First-principles data

Q: What does HSE06 give for IrTe₃ in P3̄1m?
A: The computed least direct gap is 0.53 eV.

Q: What does HSE06 give for KAsSe₂ in Cc?
A: The computed least direct gap is 2.39 eV.

Q: What does HSE06 give for Pb₂OBr₂ in Ibam?
A: The computed least direct gap is 3.49 eV.

Q: What does HSE06 give for Tl₃OI in R3̄?
A: The computed least direct gap is 1.68 eV.

Task: estimate the HSE06 result for HgSCN in Pnnm.
Answer: computed least direct gap 2.53 eV

Task: estimate the HSE06 result for In₄As₂Se₃ in P3m1.
Answer: computed least direct gap 0.39 eV

Task: estimate the HSE06 result for LiGeS in R3̄m.
Answer: computed least direct gap 0.61 eV and density 3.06 g/cm³

Task: estimate the HSE06 result for BaCdAsF in P4/nmm.
Answer: computed least direct gap 1.65 eV

Task: estimate the HSE06 result for Zn₂NBr in Pna2₁.
Answer: computed least direct gap 3.30 eV, density 5.08 g/cm³ and energy above competing phases -61 meV/atom
Experimentally, it has a band gap of 3.28 eV.

Q: What does HSE06 give for NiPdO4 in P21/c?
A: The computed least direct gap is 1.05 eV.

Task: estimate the HSE06 result for NaNO2 in Imm2.
Answer: computed least direct gap 4.55 eV
When it is measured, the optical gap is 3.14 eV (293.15 K, optical absorption edge).

Task: estimate the HSE06 result for calcium hafnate in R3c.
Answer: computed least direct gap 6.43 eV, density 6.79 g/cm³ and energy above competing phases 12 meV/atom

Task: estimate the HSE06 result for molybdenite (molybdenum disulfide) in P6₃/mmc.
Answer: computed least direct gap 2.12 eV

Q: What does r²SCAN give for MgVO₃ in Pnma?
A: The computed least direct gap is 1.19 eV.

Task: estimate the HSE06+D3 result for AsSBr in Pna2₁.
Answer: computed least direct gap 3.02 eV, density 4.16 g/cm³ and energy above competing phases -11 meV/atom

Task: estimate the rev-vdW-DF2 result for Sr₂MgH₆ in P3̄m1.
Answer: computed least direct gap 3.22 eV

Q: What does HSE06 give for Hg₃SCl₂ in P1̄?
A: The computed least direct gap is 3.00 eV.

Task: estimate the HSE06 result for LuBiTeS₂ in R3m.
Answer: computed least direct gap 1.82 eV

Task: estimate the r²SCAN result for Li2ZrN2 in P-3m1.
Answer: computed least direct gap 2.80 eV

Q: What does HSE06 give for Ba₂Ca(BO₃)₂ in R3̄m?
A: The computed least direct gap is 6.01 eV.

Q: What does r²SCAN give for Ba₃Al₂N₄ in Pnna?
A: The computed least direct gap is 2.12 eV.

Q: What does HSE06 give for AsSeI in P3m1?
A: The computed least direct gap is 1.75 eV.

Task: estimate the r²SCAN+U result for Li2NiF6 in P-31m.
Answer: computed least direct gap 2.27 eV

Task: estimate the HSE06 result for K₂AgVSe₄ in Fddd.
Answer: computed least direct gap 2.00 eV

Q: What does r²SCAN+rVV10 give for Sr₂CoSnO₆ in R3̄?
A: The computed least direct gap is 0.81 eV.

Q: What does r²SCAN+U give for Mn3(AsO4)2 in R-3m?
A: The computed least direct gap is 1.99 eV.

Q: What does HSE06 give for CuCrF6 in P-1?
A: The computed least direct gap is 3.08 eV and the density is 3.71 g/cm³.

Q: What does HSE06 give for K₂Mg₂O₃ in P2₁/c?
A: The computed least direct gap is 4.70 eV.

Task: estimate the HSE06 result for RbCu3S2 in C2/m.
Answer: computed least direct gap 1.61 eV

Q: What does HSE06 give for silver sulfate in Fddd?
A: The computed least direct gap is 3.12 eV.

Q: What does r²SCAN+rVV10 give for Cu₃Mo₂Cl₉ in Cm?
A: The computed least direct gap is 1.69 eV.

Q: What does HSE06 give for HgPSe₂S in P1̄?
A: The computed least direct gap is 2.10 eV.